Simulation summary

Pb3(AsO4)2 (R-3m) | DFT-r2SCAN | mean atomic volume 14.5 Å3/atom [experiment: Pb3(AsO4)2 (P21/c): volume 15.04 Å³/atom (diffraction)]
monoclinic NpCu2Ra2S5 (C2/m, No. 12) | DFT-r2SCAN | mean atomic volume 24.4 Å3/atom